compound, space group, system, functional, remark, result, measured
indium monosulfide, R3m, "F(S), 3a site, fractional coordinates 0, 0, 0.29, growth limit where the defect forms most readily", r2SCAN+rVV10 with HSE06 band edges, further charges may be stable, defect formation energy at mid-gap 0.89 eV, -
strontium indium niobium oxide Sr2InNbO6, Fm-3m, -, DFT-r2SCAN, -, V/N 13.7 Å^3/atom, Sr2InNbO6 (P21/c): volume = 13.36 Å³/atom (diffraction)
Hf3MoSe6, R-3, -, DFT-HSE06, -, calculated band gap 0.00 eV, -
titanium copper silicide Ti3Cu4Si4, Immm, -, DFT-r2SCAN, -, magnetic moment per atom 0.12 Bohr magnetons per atom, -
Pb2Hg4O(NO3)6, Fd-3m, -, DFT-r2SCAN, -, bulk elastic modulus 41 GPa, -
C15H10F3N5O2, P-1, -, r2SCAN+rVV10, -, Bader partial charge averaged over C sites 0.35 e; Bader partial charge averaged over H sites 0.17 e; Bader partial charge averaged over O sites -0.51 e; Bader partial charge averaged over N sites -0.77 e; Bader partial charge averaged over F sites -0.68 e, -
CuZn(110) on CaWO4(001) (scheelite structure), -, -, r2SCAN+rVV10, this method failed a lab check: a work of adhesion's change between two substrates, work of separation (WoS) 0.43 J/m²; work of adhesion (limited to the metal's work of cohesion) 0.43 J/m²; Young–Dupré contact angle 137 deg, -
manganese thorium nitride MnTh2N3, Immm, -, DFT-r2SCAN, -, energetic preference for ferromagnetism over the lowest-lying alternative ordering -75 meV per magnetic atom, -
intermetallic Ag5Au4Zn2, P2/m, -, DFT-r2SCAN, -, interband ε2 averaged over 800–2500 nm 42, -
C2/m Al2O3(100) on P42/nmc Zn3P2(001), -, -, r2SCAN+rVV10 with HSE06 band edges, -, valence-band offset (Al2O3 minus Zn3P2) -5.53 eV; conduction-band offset (Al2O3 minus Zn3P2) -0.06 eV, -
Fr2HF, I41/amd, -, r2SCAN+rVV10, -, avg. Bader vol. (Fr) 42.4 Å^3; avg. Bader vol. (H) 17.4 Å^3; avg. Bader vol. (F) 18.1 Å^3, -
lithium tantalate, R3c, "Zr(i) migration, rhombohedral, q = +4", DFT-HSE06, "The r2SCAN search in the smaller supercell gave a path whose top lies 0.2 eV above this path's highest saddle in that same cell; In r2SCAN the search met a form with two or more host atoms on other elements' sites, 1.7 eV under the path's top", barrier to long-range migration in three dimensions 4.24 eV, -
Mg2Ge3O8, C2/m, O(i), r2SCAN with HSE06 band edges, -, zero-phonon line for hole capture in charge state -1 4.02 eV; reorganization energy for hole capture by the q = -1 defect 2.60 eV; peak emission energy Eem for hole capture at charge -1 (if radiative) 1.41 eV; FWHM at 300 K of the luminescence from hole capture by a centre of charge -1 0.97 eV, -
HoB2C2, P4/mbm, p-type carriers, r2SCAN+SOC, "The undoped crystal's own electrons and holes change the coefficient by 10 μV/K or more up to 10²¹ per cm³ at 300 K, up to 10²¹ at 600 K and up to 10²¹ at 900 K, and the second set's often at heavier doping and lower temperature too. Those values, of which some even have their sign reversed, hang on the overlap, and on giving electrons and holes the same relaxation time. r2SCAN can close a real gap. In the DFT code and without spin-orbit coupling, HSE06 gives these bands no gap", thermopower at 600 K for a doping level of 1e+18 cm⁻³ -10 μV K⁻¹; thermopower at 600 K for a doping level of 1e+19 cm⁻³ -10 μV K⁻¹; thermopower at 600 K for a doping level of 1e+20 cm⁻³ -10 μV K⁻¹; thermopower at 600 K for a doping level of 1e+21 cm⁻³ -11 μV K⁻¹, -
tantalum niobium ruthenium silicide TaNb3Ru2Si4, Cm, -, DFT-HSE06, -, V/N 14.8 Å^3/atom, -
intermetallic Mg2AgAl, Pmmm, -, DFT-r2SCAN, -, orbital-resolved DOS at EF for Ag 4d (eV⁻¹ per Ag atom) 0.034; orbital-resolved DOS at EF for Al 3p (eV⁻¹ per Al atom) 0.45, -